Simulation summary

We ran PET-OMAD-S (machine-learned potential) on B2 YZn and found that its average linear thermal expansion coefficient at 300 K is 13.03 ×10⁻⁶ K⁻¹, its macroscopic Grüneisen parameter at 300 K is 1.253, its heat capacity Cp at 300 K is 49.34 J/(mol K) and its entropy at 298.15 K is 85.08 J/(mol K). When cubic Ru3Ir (No. 221) is calculated with PET-OMAD-S (machine-learned potential), the average linear thermal expansion coefficient at 300 K is 7.314 ×10⁻⁶ K⁻¹, the macroscopic Grüneisen parameter at 300 K is 2.506, the heat capacity Cp at 300 K is 95.60 J/(mol K) and the entropy at 298.15 K is 122.72 J/(mol K). When body-centered cubic Na is calculated with PBE (remark: doubtful), the average linear thermal expansion coefficient at 300 K is 56.41 ×10⁻⁶ K⁻¹, the macroscopic Grüneisen parameter at 300 K is 1.169, the heat capacity Cp at 300 K is 26.37 J/(mol K) and the entropy at 298.15 K is 49.72 J/(mol K). As measured, it has a linear thermal expansion coefficient of 70.2 10⁻⁶/K (bcc, 293 K), a Grüneisen parameter of 1.2 (bcc), a heat capacity of 28.1 J/(mol K) (bcc, 298 K) and a standard entropy of 12.2 cal/(mol K) (298 K, heat capacity integration). We ran PBEsol on cubic ordered ZnSe0.75S0.25 (No. 215) and found that its average linear thermal expansion coefficient at 300 K is 7.028 ×10⁻⁶ K⁻¹, its macroscopic Grüneisen parameter at 300 K is 0.802, its heat capacity Cp at 300 K is 47.00 J/(mol K) and its entropy at 298.15 K is 68.94 J/(mol K). When rock-salt CaS is calculated with PBEsol, the average linear thermal expansion coefficient at 300 K is 13.43 ×10⁻⁶ K⁻¹, the macroscopic Grüneisen parameter at 300 K is 1.458, the heat capacity Cp at 300 K is 46.80 J/(mol K) and the entropy at 298.15 K is 55.88 J/(mol K). In experiments on it, the linear thermal expansion coefficient is 17 10⁻⁶/K (rock salt, 298 K), the heat capacity is 47.4 J/(mol K) (300 K) and the standard entropy is 56.5 J/(mol K) (B1, 298 K). We ran PBE on cubic Li (No. 225) and found that its average linear thermal expansion coefficient at 300 K is 38.98 ×10⁻⁶ K⁻¹, its heat capacity Cp at 300 K is 23.59 J/(mol K) and its entropy at 298.15 K is 26.51 J/(mol K). Experiment gives Li (Im-3m) a linear thermal expansion coefficient of 46 10⁻⁶/K (298 K, CRC Handbook value), a heat capacity of 24.86 J/(mol K) (298 K) and a standard entropy of 29.12 J/(mol K) (298.15 K). We ran PET-OMAD-S (machine-learned potential) on tetragonal YLuP2O8 (No. 119) and found that its average linear thermal expansion coefficient at 300 K is 4.391 ×10⁻⁶ K⁻¹, its α⊥c(300 K) is 7.151 ×10⁻⁶ K⁻¹, its c-axis coefficient of thermal expansion (CTE) at 300 K is -1.129 ×10⁻⁶ K⁻¹, its macroscopic Grüneisen parameter at 300 K is 0.725, its heat capacity Cp at 300 K is 205.2 J/(mol K) and its entropy at 298.15 K is 204.2 J/(mol K). When CrMo3 (Fm-3m) is calculated with PBEsol, the average linear thermal expansion coefficient at 300 K is 5.530 ×10⁻⁶ K⁻¹, the macroscopic Grüneisen parameter at 300 K is 1.693, the heat capacity Cp at 300 K is 94.36 J/(mol K) and the entropy at 298.15 K is 109.76 J/(mol K). When B2 ScRu (No. 221) is calculated with PBEsol, the average linear thermal expansion coefficient at 300 K is 8.968 ×10⁻⁶ K⁻¹, the macroscopic Grüneisen parameter at 300 K is 1.689, the heat capacity Cp at 300 K is 48.56 J/(mol K) and the entropy at 298.15 K is 63.60 J/(mol K). We ran PET-OMAD-S (machine-learned potential) on cubic SrF2 (Fm-3m) and found that its average linear thermal expansion coefficient at 300 K is 18.75 ×10⁻⁶ K⁻¹, its macroscopic Grüneisen parameter at 300 K is 1.746, its heat capacity Cp at 300 K is 70.14 J/(mol K) and its entropy at 298.15 K is 82.71 J/(mol K). Experimentally, it has a linear thermal expansion coefficient of 17.6 10⁻⁶/K, a Grüneisen parameter of 1.62 (CaF2 structure, thermodynamic), a heat capacity of 69.9 J/(mol K) (polycrystal, cast) and a standard entropy of 82.1 J/(mol K) (298 K). We ran PBE on cubic PdIn (No. 221) and found that its average linear thermal expansion coefficient at 300 K is 19.96 ×10⁻⁶ K⁻¹, its macroscopic Grüneisen parameter at 300 K is 2.984, its heat capacity Cp at 300 K is 52.04 J/(mol K) and its entropy at 298.15 K is 93.24 J/(mol K). We ran PBEsol on CsCl-type LuHg (Pm-3m) and found that its average linear thermal expansion coefficient at 300 K is 13.12 ×10⁻⁶ K⁻¹, its macroscopic Grüneisen parameter at 300 K is 1.788, its heat capacity Cp at 300 K is 51.38 J/(mol K) and its entropy at 298.15 K is 106.22 J/(mol K). We ran PET-OMAD-S (machine-learned potential) on beta-NiAl and found that its average linear thermal expansion coefficient at 300 K is 13.90 ×10⁻⁶ K⁻¹, its macroscopic Grüneisen parameter at 300 K is 2.050, its heat capacity Cp at 300 K is 45.88 J/(mol K) and its entropy at 298.15 K is 52.92 J/(mol K). Measurements on NiAl (Pm-3m) find a linear thermal expansion coefficient of 15.1 10⁻⁶/K (B2 (CsCl type)), a heat capacity of 45.9 J/(mol K) (300 K) and a standard entropy of 54.1 J/(mol K) (cubic, 298 K). When rock-salt RbCl is calculated with PET-OMAD-S (machine-learned potential), the average linear thermal expansion coefficient at 300 K is 37.43 ×10⁻⁶ K⁻¹, the macroscopic Grüneisen parameter at 300 K is 1.565, the heat capacity Cp at 300 K is 51.62 J/(mol K) and the entropy at 298.15 K is 95.90 J/(mol K). Experiment gives it a linear thermal expansion coefficient of 36 10⁻⁶/K (300 K), a Grüneisen parameter of 1.629 (rock salt, 298 K), a heat capacity of 52.38 J/(mol K) (298 K) and a standard entropy of 96 J/(mol K) (cubic, 298 K). We ran PBE on rock-salt CsBr (Fm-3m) and found that its average linear thermal expansion coefficient at 300 K is 43.50 ×10⁻⁶ K⁻¹, its macroscopic Grüneisen parameter at 300 K is 1.667, its heat capacity Cp at 300 K is 52.82 J/(mol K) and its entropy at 298.15 K is 120.52 J/(mol K). As measured, CsBr (CsCl structure, Pm-3m) has a Grüneisen parameter of 2.031 (293 K). As measured, CsBr (Pm-3m) has a linear thermal expansion coefficient of 47.4 10⁻⁶/K (293 K) and a standard entropy of 113.05 J/(mol K) (298 K). As measured, CsBr (cubic, Pm-3m) has a heat capacity of 51.76 J/(mol K). When cubic ordered GaSb0.75P0.25 (No. 215) is calculated with PET-OMAD-S (machine-learned potential), the average linear thermal expansion coefficient at 300 K is 6.736 ×10⁻⁶ K⁻¹, the macroscopic Grüneisen parameter at 300 K is 0.736, the heat capacity Cp at 300 K is 47.10 J/(mol K) and the entropy at 298.15 K is 72.46 J/(mol K). We ran PET-OMAD-S (machine-learned potential) on cubic ordered Hf0.75Ti0.25C (No. 221) and found that its average linear thermal expansion coefficient at 300 K is 6.514 ×10⁻⁶ K⁻¹, its macroscopic Grüneisen parameter at 300 K is 1.710, its heat capacity Cp at 300 K is 38.30 J/(mol K) and its entropy at 298.15 K is 38.62 J/(mol K). We ran PBEsol on Ti (Fm-3m) and found that its average linear thermal expansion coefficient at 300 K is 8.271 ×10⁻⁶ K⁻¹, its macroscopic Grüneisen parameter at 300 K is 1.141, its heat capacity Cp at 300 K is 25.05 J/(mol K) and its entropy at 298.15 K is 34.55 J/(mol K). Measurements on Ti (P63/mmc) find a Grüneisen parameter of 1.2. Measurements on Ti (hexagonal, P63/mmc) find a standard entropy of 30.7 J/(mol K) (298 K). Measurements on Ti (α, hcp, P63/mmc) find a linear thermal expansion coefficient of 8.2 10⁻⁶/K (polycrystal, 293 to 573 K) and a heat capacity of 25.06 J/(mol K) (293 K). When rock-salt HfN (Fm-3m) is calculated with PET-OMAD-S (machine-learned potential), the average linear thermal expansion coefficient at 300 K is 5.549 ×10⁻⁶ K⁻¹, the macroscopic Grüneisen parameter at 300 K is 1.531, the heat capacity Cp at 300 K is 39.56 J/(mol K) and the entropy at 298.15 K is 45.00 J/(mol K). When it is measured, the linear thermal expansion coefficient is 6.9 10⁻⁶/K (293 to 1373 K, porosity 3.1%), the heat capacity is 40.4 J/(mol K) and the standard entropy is 45 J/(mol K) (298 K). We ran PET-OMAD-S (machine-learned potential) on cubic Nb3W (No. 225) and found that its average linear thermal expansion coefficient at 300 K is 7.298 ×10⁻⁶ K⁻¹, its macroscopic Grüneisen parameter at 300 K is 1.659, its heat capacity Cp at 300 K is 96.48 J/(mol K) and its entropy at 298.15 K is 143.44 J/(mol K). When carobbiite (KF) (at 5 GPa) is calculated with PBE, the average linear thermal expansion coefficient at 300 K is 18.45 ×10⁻⁶ K⁻¹, the macroscopic Grüneisen parameter at 300 K is 1.325, the heat capacity Cp at 300 K is 47.36 J/(mol K) and the entropy at 298.15 K is 60.42 J/(mol K). When KF (Fm-3m) at ambient pressure is measured, the linear thermal expansion coefficient is 30 10⁻⁶/K, the Grüneisen parameter is 1.48 (expansion), the heat capacity is 49.1 J/(mol K) (298 K) and the standard entropy is 66.57 J/(mol K) (298 K). When Ti3AlC (Pm-3m) is calculated with PBEsol, the average linear thermal expansion coefficient at 300 K is 6.118 ×10⁻⁶ K⁻¹, the macroscopic Grüneisen parameter at 300 K is 1.244, the heat capacity Cp at 300 K is 103.80 J/(mol K) and the entropy at 298.15 K is 107.65 J/(mol K). When YScCu2 (Fm-3m) is calculated with PET-OMAD-S (machine-learned potential), the average linear thermal expansion coefficient at 300 K is 13.66 ×10⁻⁶ K⁻¹, the macroscopic Grüneisen parameter at 300 K is 1.512, the heat capacity Cp at 300 K is 98.28 J/(mol K) and the entropy at 298.15 K is 162.40 J/(mol K). We ran PET-OMAD-S (machine-learned potential) on rock-salt KBr and found that its average linear thermal expansion coefficient at 300 K is 42.52 ×10⁻⁶ K⁻¹, its macroscopic Grüneisen parameter at 300 K is 1.641, its heat capacity Cp at 300 K is 52.18 J/(mol K) and its entropy at 298.15 K is 97.70 J/(mol K). When it is measured, the linear thermal expansion coefficient is 40 10⁻⁶/K (from volume expansion, one third of beta), the Grüneisen parameter is 1.43 (adiabatic decompression), the heat capacity is 12.82 cal/(mol K) (298 K) and the standard entropy is 22.9 cal/(mol K) (298 K). When zinc-blende AlP (No. 216) is calculated with PBEsol, the average linear thermal expansion coefficient at 300 K is 2.958 ×10⁻⁶ K⁻¹, the macroscopic Grüneisen parameter at 300 K is 0.461, the heat capacity Cp at 300 K is 41.30 J/(mol K) and the entropy at 298.15 K is 42.36 J/(mol K). In the lab, it shows a linear thermal expansion coefficient of 4.5 10⁻⁶/K (zinc blende), a heat capacity of 42 J/(mol K) (zincblende, 298.15 K) and a standard entropy of 47 J/(mol K) (zinc blende, 298 K). We ran PBEsol on B2 MgAg and found that its average linear thermal expansion coefficient at 300 K is 20.48 ×10⁻⁶ K⁻¹, its macroscopic Grüneisen parameter at 300 K is 2.018, its heat capacity Cp at 300 K is 49.40 J/(mol K) and its entropy at 298.15 K is 75.60 J/(mol K). Experimentally, it has a linear thermal expansion coefficient of 21 10⁻⁶/K (293 K) and a heat capacity of 48.8 J/(mol K) (290 to 373 K, mean over 17-100 C). We ran PBEsol on YCu (Pm-3m) and found that its average linear thermal expansion coefficient at 300 K is 12.95 ×10⁻⁶ K⁻¹, its macroscopic Grüneisen parameter at 300 K is 1.467, its heat capacity Cp at 300 K is 50.36 J/(mol K) and its entropy at 298.15 K is 86.12 J/(mol K). When Au (Fm-3m) is calculated with PBEsol, the average linear thermal expansion coefficient at 300 K is 14.54 ×10⁻⁶ K⁻¹, the macroscopic Grüneisen parameter at 300 K is 3.169, the heat capacity Cp at 300 K is 25.72 J/(mol K) and the entropy at 298.15 K is 48.00 J/(mol K). As measured, it has a linear thermal expansion coefficient of 14.2 10⁻⁶/K (298 K, CRC Handbook value), a Grüneisen parameter of 2.91 (high-temperature harmonic limit, corrected to fixed volume, thermal expansion and bulk modulus), a heat capacity of 25.6 J/(mol K) (fcc, 293 K) and a standard entropy of 47.4 J/(mol K) (fcc, 298.15 K). We ran PBEsol on alpha-Sr and found that its average linear thermal expansion coefficient at 300 K is 21.89 ×10⁻⁶ K⁻¹, its macroscopic Grüneisen parameter at 300 K is 1.034, its heat capacity Cp at 300 K is 25.18 J/(mol K) and its entropy at 298.15 K is 52.83 J/(mol K). Measurements on it find a linear thermal expansion coefficient of 23 10⁻⁶/K (fcc, 293 K), a Grüneisen parameter of 1.1 (298 K, approximate), a heat capacity of 26.4 J/(mol K) (α, 300 K) and a standard entropy of 12.5 cal/(mol K) (fcc). When cubic NbMo (No. 221) is calculated with PBEsol, the average linear thermal expansion coefficient at 300 K is 5.557 ×10⁻⁶ K⁻¹, the macroscopic Grüneisen parameter at 300 K is 1.621, the heat capacity Cp at 300 K is 47.58 J/(mol K) and the entropy at 298.15 K is 58.36 J/(mol K). We ran PBE on rock-salt NaF and found that its average linear thermal expansion coefficient at 300 K is 33.62 ×10⁻⁶ K⁻¹, its macroscopic Grüneisen parameter at 300 K is 1.571, its heat capacity Cp at 300 K is 47.76 J/(mol K) and its entropy at 298.15 K is 53.54 J/(mol K). As measured, it has a linear thermal expansion coefficient of 33.5 10⁻⁶/K (cubic, single crystal), a Grüneisen parameter of 1.5 (NaCl structure, high-temperature limit), a heat capacity of 46.8 J/(mol K) (298 K) and a standard entropy of 51.2 J/(mol K) (cubic, 298 K). We ran PBEsol on cubic Ba (No. 229) and found that its average linear thermal expansion coefficient at 300 K is 19.64 ×10⁻⁶ K⁻¹, its macroscopic Grüneisen parameter at 300 K is 0.727, its heat capacity Cp at 300 K is 26.04 J/(mol K) and its entropy at 298.15 K is 62.60 J/(mol K). Experiment gives Ba (Im-3m) a linear thermal expansion coefficient of 19 10⁻⁶/K (bcc, 273 to 373 K), a Grüneisen parameter of 0.9 (bcc), a heat capacity of 28.07 J/(mol K) (bcc, 298 K) and a standard entropy of 62.8 J/(mol K) (bcc, 298 K).